Simulation summary

body-centered cubic tantalum metal, biaxially strained by +3% in the (001) plane
functional: optB88-vdW
V/N: 18.5 Å³/atom
expt.: unstrained Ta (Im-3m): volume 18.01 Å³/atom (diffraction)

WMoC (I-4m2)
functional: DFT-PBEsol
elastic stiffness c33: 519.0 GPa
elastic stiffness c44: 160.8 GPa
Poisson's ratio from the Hill-averaged bulk and shear moduli: 0.250
polycrystalline longitudinal sound velocity: 6.556 km s⁻¹
polycrystalline transverse sound velocity: 3.784 km s⁻¹
elastic-constant Debye temperature T_D: 544.0 K

magnesium germanium nitride (R-3m)
functional: HSE06@PBE
computed lowest direct band-gap energy E_dir: 4.111 eV
expt.: MgGeN2 (Pna21): band gap 4.28 eV (film, optical transmittance)

BaRh₄O₈ (C2/m)
functional: DFT-r2SCAN
largest atom-resolved magnetic moment: 0.26 Bohr magnetons
magnetic polarization J: 0.00 T
FM stabilisation energy against the most favourable competing order: -5 meV per magnetic atom

heazlewoodite (trinickel disulfide)
functional: DFT-r2SCAN
density: 6.08 g/cm³
E_hull (compound itself excluded from the hull): -43 meV/atom
cohesive energy: 4.41 eV per atom
density of states at the Fermi energy: 0.40 per eV per atom
expt.: density 5.87 g/cm³ (hexagonal, 298 K), cohesive energy 4.3 eV per atom

Fe₂CoB (I-4)
functional: DFT-PBE
ΔH_f: -0.21 eV per atom

Sr₃Lu₂O₂F₈ (I4/mmm)
functional: DFT-r2SCAN
net spin moment: 0.00 μB per atom

strontium tungstate (P4/nbm)
functional: DFT-HSE06
V/N: 14.7 Å³/atom

NiPdO₄ (P2/c)
functional: DFT-HSE06
computed smallest direct gap: 2.62 eV

Li₇F (R-3m)
functional: r²SCAN+rVV10, from the Fermi surface
mean plasma energy ħω_p: 5.44 eV

B4SbAs3 (P-43m)
functional: GFN1-xTB (tight binding)
polycrystalline shear modulus in the Voigt-Reuss-Hill approximation: 113.4 GPa
aggregate Young's modulus Y (VRH): 270.4 GPa
elastic stiffness c11: 263.4 GPa
elastic stiffness c12: 88.09 GPa
elastic stiffness c44: 134.7 GPa
Poisson's ratio from the Hill-averaged bulk and shear moduli: 0.192

CuBe₂F₆ (C2/c)
functional: DFT-r2SCAN
density: 1.99 g/cm³
E_hull (compound itself excluded from the hull): 73 meV/atom
cohesive energy: 4.74 eV per atom

La₆Pb₂HO (Fm-3m)
functional: DFT-PBEsol
computed band gap: 0.00 eV

Rb₅TlO₄ (P2₁/m)
functional: DFT-r2SCAN
density: 5.17 g/cm³
E_hull (compound itself excluded from the hull): 12 meV/atom
cohesive energy: 2.91 eV per atom

ScZrCd (I4mm)
functional: PBEsol with the coupling to phonons
γ: 7.43 mJ/(mol K²)

GeSn₅N₈ (F-43m)
functional: HSE06@PBE
computed band gap: 1.46 eV

SiGe (P-6m2)
functional: GW (G0W0@PBE)
computed lowest direct band-gap energy E_dir: 1.107 eV

rubidium aluminate (Fd-3m)
functional: DFT-r2SCAN
density: 3.71 g/cm³
E_hull (compound itself excluded from the hull): -154 meV/atom

Ta3N5 (Cmcm), (110) surface
functional: r²SCAN+rVV10
surface energy γ: 1.46 J/m2

NaLiReAl (P4/nmm), ISPIN = 1
functional: DFT-r2SCAN
incompressibility: 43 GPa

CuAl₄ (Ccce), under 7.5 GPa pressure
functional: DFT-PBEsol
a-axis length: 5.372 Å
b lattice parameter: 10.60 Å
lattice parameter c: 5.373 Å
density: 3.723 g/cm³
mean NN distance: 2.386 Å
minimum distance from Al to its nearest neighbors: 2.386 Å

ZrGa₃SiTe (P4/nmm)
functional: DFT-r2SCAN
net spin moment: 0.00 μB per atom

RaIr₄B₄ (P4₂/n)
functional: DFT-r2SCAN
density: 13.95 g/cm³
E_hull (compound itself excluded from the hull): 62 meV/atom
cohesive energy: 6.42 eV per atom
density of states at the Fermi energy: 0.45 per eV per atom

AgAl₂AsSe₂ (I-4m2)
functional: r²SCAN+rVV10
mode-averaged longitudinal polar-optical phonon energy: 37 meV
static dielectric constant used in the polaron calculation: 8.8

MgMn₂Ga₂Ge (P4/nmm)
functional: r²SCAN+rVV10
V/N: 16.4 Å³/atom

CaZnSn (P6₃mc)
functional: DFT-PBE
density: 5.14 g/cm³
cohesive energy: 2.58 eV per atom
density of states at the Fermi energy: 0.13 per eV per atom

PdCdAs (F-43m)
functional: r²SCAN+rVV10, from the optical spectrum
Drude plasma frequency: 5.90 eV

Sc₂ZnAl₃ (P6₃/mmc)
functional: DFT-r2SCAN
density: 3.72 g/cm³
E_hull (compound itself excluded from the hull): 9 meV/atom
cohesive energy: 3.88 eV per atom
density of states at the Fermi energy: 0.66 per eV per atom

gallium(II) selenide (P-6m2)
functional: r²SCAN+rVV10
net spin moment: 0.00 μB per atom

Cr2SI2 (Fddd)
functional: r²SCAN+rVV10
ΔH_f: -0.63 eV per atom

KNaNi₂F₆ (Fm-3m)
functional: r²SCAN+U
density: 3.86 g/cm³
E_hull (compound itself excluded from the hull): 37 meV/atom

rock-salt magnesium sulphide (Fm-3m)
functional: PBE+D3
V/N: 17.5 Å³/atom
expt.: volume 17.61 Å³/atom (diffraction)